Computed values

PBEsol predicts that tetragonal BaLaMn2S5 (P4/mmm) (pressurized to 8 GPa) has an a-axis length of 4.503 Å, a c-axis length of 8.279 Å, a crystal density of 5.404 g/cm³, a nearest-neighbor distance averaged over all atoms of 2.407 Å, a shortest bond length from S to its first coordination sphere of 2.196 Å and a first-shell S bond distance (max.) of 2.260 Å.
r2SCAN gives κ-Ga2O3 (at T = 300 K) a phononic part of the thermal conductivity for heat flow along the crystallographic a axis of 3.5 W/(m·K), a κ_L along b of 3.1 W/(m·K) and a LTC along the c-axis of 2.2 W/(m·K). When Ga2O3 (Pna21) is measured, the thermal conductivity is 3.2 W/(m K) (film, 320 nm, 295 K, time-domain thermoreflectance) and the thermal conductivity is 2.26 W/(m K) (film, 689 nm, along c, 293 K, frequency-domain thermoreflectance).
r2SCAN + spin-orbit coupling gives Ca4SnS5 (I4) a S (undoped, 900 K) of 105 μV/K.
r2SCAN predicts that SrCu(SeO3)2 (C2/c) (at 600 K) has a median heat-carrier MFP of 6.1 nm, a median speed of heat-carrying phonons of 2.0 km/s and a median lifetime of heat-carrying phonons of 3.1 ps.
r2SCAN gives tetragonal La2Pt4CuGe3 (P-4m2) a calculated electronic band gap of 0.0 eV.
r2SCAN gives Y6CP2 (P21/c) a product of resistivity and electron mean free path along the least favourable axis of 74.6 ×10⁻¹⁶ Ω m² and a spin polarisation of the current of 59 %.
r2SCAN gives YFeO3 (P63/mmc) a bulk modulus of 173 GPa.
r2SCAN gives monoclinic Ta3SnGe5 (C2) a volume per atom of 17 Å^3/atom.
r2SCAN predicts that orthorhombic Cu3InO6 (Cmmm) has a shear modulus G of 75.9 GPa, a Young's modulus of 201 GPa, a Poisson ratio of 0.32, a crystal density of 6.43 g/cm³, a hydrostatic bulk modulus of 188 GPa and a universal anisotropy index (5G_V/G_R + K_V/K_R − 6) of 0.66.
PBEsol gives orthorhombic Nb3V2Cr (Cmmm) (biaxially strained by +3.6% in the (001) plane, cell otherwise fixed) a softest optical mode frequency at q = 0 (negative if unstable) of 112.3 1/cm.
r2SCAN+D3(BJ)-ATM gives neutral antisite S on the Se sublattice (S_Se) (site 1 of 7) in trigonal Cd6Zn2SSe7 (P3m1) (48-atom supercell, referenced to the pure elements) (remark: doubtful: it includes the strain energy of another functional's geometry) an E_f of -0.1 eV.
r2SCAN with HSE06 band edges predicts that a Li-for-Cd substitution (Li_Cd) in monoclinic Cd3O2S (Cc) (4a (0.06, 0.4, 0.04), allowed μ_i giving the lowest defect ΔH_f) has a charge-state +1 formation energy (E_F at the VB maximum) of 2.78 eV, a charge-state 0 formation energy (E_F at the VB maximum) of 2.20 eV and a charge-state -1 formation energy (E_F at the VB maximum) of 2.38 eV.
r2SCAN0 gives YAG (Y3Al5O12) a Debye temperature T_D of 765 K. In the lab, it shows a Debye temperature of 754 K (cubic, single crystal).
r2SCAN+rVV10 gives the triclinic Cs2PSe5(001) surface (P-1) (terminated by Se over Cs, from the bulk band edges) an E_vac − E_CBM of 3.3 eV.
PBEsol gives orthorhombic TiRh (Cmcm) a ΔH_f of -0.8 eV atom⁻¹. Measurements on TiRh (phase not stated) find a formation enthalpy of -143 kJ/mol (calorimetry at 1400 K, high-temperature mixing calorimetry).
r2SCAN+rVV10 predicts that RbFePuS3 (P21/m) has a number of electrons in occupied 4p states per Rb atom of 6.0, a mean energy of the filled rubidium 4p states measured from the Fermi level of -11.50 eV, a number of electrons in occupied 3d states per Fe atom of 6.4, a mean energy of the filled iron 3d states measured from the Fermi level of -3.52 eV, a number of electrons in occupied 6d states per Pu atom of 2.1 and a number of electrons in occupied 5f states per Pu atom of 5.3.